Computed values

LaP in P6_3/mmc, No. 194 by MACE-MPA-0 (machine-learned potential) → volume 28.3 Å³/atom; vs experimental value: LaP (Fm-3m): volume = 27.18 Å³/atom (diffraction)
Ba2(O2)F2 in I41md by r2SCAN → volume 18.3 Å³/atom
Al2RuNb in I-4m2, No. 119 by r²SCAN+SOC → volume 15.1 Å³/atom
antiperovskite Mn4N by PBE → volume 10.6 Å³/atom; vs experimental value: volume = 11.57 Å³/atom (diffraction)
Ta2NS2 in P-3m1 by r²SCAN+rVV10 → volume 16.0 Å³/atom
POCl5 in Cm, No. 8 by PBE+D3 → volume 28.6 Å³/atom
SnAg2Pd in Fm-3m, No. 225 by LAK → volume 19.6 Å³/atom
NiCe2As2 in P6_3/mmc, No. 194 by r2SCAN → volume 22.9 Å³/atom
B1 ZrC by r2SCAN → volume 13.1 Å³/atom; vs experimental value: volume = 12.98 Å³/atom (298 K, diffraction)
AlB2P2As in I-4m2 by LDA → volume 14.6 Å³/atom
PdTeS in Pc, No. 7 by r2SCAN → volume 24.4 Å³/atom
CoP2 in Pa-3, No. 205 by r2SCAN → volume 13.2 Å³/atom
Pd3NiSc4Sb4 in P-43m, No. 215 by PBEsol → volume 20.2 Å³/atom
zinc-blende InP in F-43m by PBEsol → volume 25.4 Å³/atom; vs experimental value: volume = 25.27 Å³/atom (diffraction)
greenockite (CdS) by PBEsol → volume 24.8 Å³/atom; vs experimental value: volume = 25.12 Å³/atom (diffraction)
Bi2Ca3 in P-3m1, No. 164 by PET-OMAD-S (machine-learned potential) → volume 33.8 Å³/atom
BaYbIn4 in P-6m2 by PBE → volume 30.6 Å³/atom
YI3 in R-3, No. 148 by r²SCAN+D4 → volume 43.5 Å³/atom; vs experimental value: volume = 42.23 Å³/atom (293 K, diffraction)
brannerite-type MgV2O6 in C2/m by r2SCAN → volume 11.2 Å³/atom; vs experimental value: volume = 11.28 Å³/atom (diffraction)
Ni2BaRaO6 in P-6m2, No. 187 by r²SCAN+U → volume 13.6 Å³/atom
Tl3ZrSc4 in I4/mcm, No. 140 by r2SCAN → volume 23.3 Å³/atom
A15 Mo3Os in Pm-3n by r2SCAN → volume 15.3 Å³/atom; vs experimental value: volume = 15.33 Å³/atom (diffraction)
Ti2CN in P4/mmm, No. 123 by PBEsol → volume 9.6 Å³/atom
TiP-type ZrP by PBEsol → volume 18.1 Å³/atom; vs experimental value: ZrP (Fm-3m): volume = 18.30 Å³/atom (diffraction)
NiPt5Co2Si8 in Cm, No. 8 by r2SCAN → volume 13.7 Å³/atom
HgPd in Pm-3m, No. 221 by r2SCAN → volume 17.5 Å³/atom; vs experimental value: HgPd (P4/mmm): volume = 16.91 Å³/atom (diffraction)
ScAgS2 in R-3m, No. 166 by HSE06 → volume 19.6 Å³/atom
ordered Ga0.5Al0.5As in P3m1, No. 156, at 4 GPa by PBEsol+D3(BJ) → volume 21.1 Å³/atom
Mo3Nb in Cmmm, No. 65 by r2SCAN → volume 16.2 Å³/atom
Rb2NaInF6 in Fm-3m by HSE06 → volume 16.7 Å³/atom
Cd2MgS3 in I-4m2, No. 119 by PBEsol → volume 24.0 Å³/atom
PON in Pmmn by r2SCAN → volume 10.9 Å³/atom